DFT results

| Formula | Symmetry | System | Functional | Remark | Result | experimental value |
|---|---|---|---|---|---|---|
| Rb2PtAs2S6 | P-3 | - | r2SCAN+rVV10 | - | volume 24.7 Å³/atom | - |
| orthorhombic Na₃SrEu₂BiSb₂ | Amm2 | - | r2SCAN+rVV10 shifted to the HSE06 gap | - | calculated onset above band gap 0.00 eV; direct absorption at 589 nm 13 per μm; efficiency of an ideal solar cell 0.5 μm thick by direct absorption 33.0 % | - |
| X2-Y₂SiO₅ | C2/c | - | DFT (r2SCAN) | - | net magnetic moment 0.00 μB/atom | - |
| HZO glass (Zr:Hf = 80:20) | - | - | r2SCAN+rVV10 | a learned potential made the glass | density 6.24 g/cm³ | - |
| monoclinic mercury molybdenum oxide HgMoO₄ | C2/c | biaxial ε∥ = -1.2%, (100) plane | MACE-MPA-0 (machine-learned potential) | - | volume 14.7 Å³/atom | unstrained HgMoO4 (C2/c): volume = 13.58 Å³/atom (diffraction) |
| trigonal LaMo(PO₄)₂ | P3̄m1 | - | hybrid DFT (HSE06) | - | calculated band gap 3.62 eV | - |
| Mg2RhIn | P63/mmc | - | DFT (r2SCAN) | - | interband ε2 (3 eV) 8.1; interband ε2 (5 eV) 4.9 | - |
| orthorhombic calcium silver germanide Ca₂AgGe₃ | Fmmm | - | DFT (r2SCAN) | - | formation energy -0.55 eV/atom | - |
| MnP-type MoAs | Pnma | - | DFT (r2SCAN) | - | formation energy -0.27 eV/atom | - |
| MnAu4Al | C2/m | - | DFT (r2SCAN) | - | states at Fermi level with spin-orbit coupling 0.25 per eV per atom | - |
| triclinic PbC₂O₄ | P1̄ | - | r2SCAN+rVV10 | - | electron mass (at 19° from [1−1−1]) 1.5 m_e; electron mass (at 19° from [01−1]) 2.6 m_e; electron mass (at 7° from a) 3.0 m_e | - |
| monoclinic MoC₃OS₂Cl₇ | Pc | - | r2SCAN+U+rVV10 shifted to the HSE06 gap | - | refractive index at long wavelengths 2.02; electronic permittivity 4.09; refractive index at 589 nm 2.14; birefringence at long wavelengths 0.364; birefringence at 589 nm 0.486; onset of direct absorption at 1 per μm 2.54 eV | - |
| monoclinic potassium lithium vanadium oxide K₂LiVO₄ | C2/m | electron transport | r2SCAN + SOC | The electrons are so heavy that they may hop rather than move in bands, which the calculation assumes | Seebeck coefficient at 300 K (doping 1e+18 per cm³) -767 μV/K; Seebeck coefficient at 300 K (doping 1e+19 per cm³) -568 μV/K; Seebeck coefficient at 300 K (doping 1e+20 per cm³) -370 μV/K; Seebeck coefficient at 300 K (doping 1e+21 per cm³) -175 μV/K | - |
| C54-TiSi₂(010)/Si(001) interface with interstitial Cl | - | 1.35×10¹⁴ cm⁻² | hybrid DFT (HSE06) | another sort of site lies lower; this method puts another site lower; a lone dopant may differ; an idealized interface; the same calculation in r2SCAN failed its lab check | shift of the electron barrier (doped less clean) -0.07 eV | - |
| monoclinic Cu₂NiSiO₅ | C2/m | - | r2SCAN+U | - | formation energy -1.65 eV/atom | - |
| orthorhombic calcium lanthanum germanide CaLaGe₃ | Cmcm | - | DFT (r2SCAN) | - | absorption of a small sphere in water (400 to 700 nm) 14 μm²/μm³; absorption of a small sphere in water (700 to 1350 nm) 6.9 μm²/μm³ | - |